First-principles data

With r2SCAN+U+rVV10, we obtain for monoclinic Rb2NaVI6 in C2/m, No. 12 a mean atomic volume of 39.5 Å³ per atom.

With r2SCAN, we obtain for tetragonal Nb2C in P42/mnm, No. 136 a mean atomic volume of 14.3 Å³ per atom.

With LDA, we obtain for zinc-blende BP in F-43m (+1% uniaxial strain along [110]) a mean atomic volume of 11.6 Å³ per atom. In experiments on unstrained BP (F-43m), the volume is 11.68 Å³/atom (diffraction).

With r2SCAN, we obtain for trigonal FrCu3O2 in P-3m1, No. 164 a mean atomic volume of 21.7 Å³ per atom.

Calculations on SrIn2SnO6 in R3 with r2SCAN yield a mean atomic volume of 13.6 Å³ per atom.

Calculations on L12-ordered Fe3Pt with vdW-DF2 yield a mean atomic volume of 14.1 Å³ per atom. Experimentally, it has a volume of 14.49 Å³/atom (diffraction).

With MACE-MPA-0 (machine-learned potential), we obtain for La2CdZnSb2O2 in P-4m2 a mean atomic volume of 22.4 Å³ per atom.

With HSE06, we obtain for orthorhombic ZnGe2(NH3)2(CH3)2S4 in I212121, No. 24 a mean atomic volume of 21.4 Å³ per atom.

Calculations on cubic NbN in Fm-3m, No. 225 (at 1.5 GPa) with r2SCAN yield a mean atomic volume of 10.7 Å³ per atom. Experimentally, NbN (Fm-3m) at ambient pressure has a volume of 10.57 Å³/atom (diffraction).

With r2SCAN, we obtain for monoclinic ordered In0.625Ga0.375P in C2/m, No. 12 a mean atomic volume of 19.3 Å³ per atom.

Calculations on orthorhombic ScNb5 in Cmmm, No. 65 with PBEsol yield a mean atomic volume of 18.1 Å³ per atom.

Calculations on Na2PtS2 in Immm with r2SCAN yield a mean atomic volume of 19.9 Å³ per atom.

Calculations on rhombohedral PbZrO3 in R-3, No. 148 with optB88-vdW (remark: doubtful: it relaxed to a cell whose proportions differ from the given one's by over 8%) yield a mean atomic volume of 16.0 Å³ per atom. Experimentally, PbZrO3 (Pbam) has a volume of 14.27 Å³/atom (100 K, diffraction).

Calculations on triclinic Ba3InN in P-1, No. 2 with r2SCAN+rVV10 yield a mean atomic volume of 37.9 Å³ per atom.

With HISS, we obtain for hexagonal Sc2Y in P6/mmm, No. 191 a mean atomic volume of 28.1 Å³ per atom.

With r2SCAN, we obtain for Ac4IrCTeI in P3m1 a mean atomic volume of 33.1 Å³ per atom.

With optB88-vdW, we obtain for Bi4Ge3O12 in I-43d a mean atomic volume of 15.6 Å³ per atom. In experiments on Bi4Ge3O12 (I-43d), the volume is 15.22 Å³/atom (diffraction).

With PBEsol, we obtain for orthorhombic NiTe2 in Pnnm, No. 58 a mean atomic volume of 21.9 Å³ per atom. As measured, NiTe2 (P-3m1) has a volume of 22.94 Å³/atom (diffraction).

Calculations on monoclinic Zn3CdHg6S2Te8 in Cm, No. 8 with Stillinger-Weber (force field) yield a mean atomic volume of 30.0 Å³ per atom.

Calculations on tetragonal BaMn2PN in I4mm, No. 107 with r2SCAN yield a mean atomic volume of 17.8 Å³ per atom.

With vdW-DF2, we obtain for C54-TiSi2 a mean atomic volume of 15.1 Å³ per atom. When it is measured, the volume is 14.14 Å³/atom (diffraction).

Calculations on tetragonal Fe2Pt9Cu in P4/mmm, No. 123 with r2SCAN yield a mean atomic volume of 14.6 Å³ per atom.

Calculations on orthorhombic ZrRhAl2 in Cmcm, No. 63 with AM05 yield a mean atomic volume of 16.6 Å³ per atom.

Calculations on monoclinic Zr2RhGe2 in C2/m, No. 12 with r2SCAN yield a mean atomic volume of 17.7 Å³ per atom.

With r2SCAN+rVV10, we obtain for orthorhombic InSbSe3 in Cmc21, No. 36 a mean atomic volume of 26.7 Å³ per atom.

Calculations on Sc5Ag4Zn in P4/mmm with r2SCAN yield a mean atomic volume of 19.6 Å³ per atom.

Calculations on rhombohedral Ba2AgO2Br in R-3m, No. 166 with r2SCAN+rVV10 yield a mean atomic volume of 26.6 Å³ per atom.

With r2SCAN+U, we obtain for triclinic NaPb2VF8 in P-1, No. 2 a mean atomic volume of 14.8 Å³ per atom.

Calculations on tetragonal Ce10S19 in P42/n, No. 86 with r2SCAN yield a mean atomic volume of 22.9 Å³ per atom.

Calculations on monoclinic Na2B2S7 in C2/c, No. 15 with r2SCAN yield a mean atomic volume of 20.1 Å³ per atom.

Calculations on orthorhombic NaBaBr3 in Pnma, No. 62 with r2SCAN yield a mean atomic volume of 32.4 Å³ per atom.

Calculations on monoclinic CdN6 in C2, No. 5 with PBEsol yield a mean atomic volume of 14.6 Å³ per atom.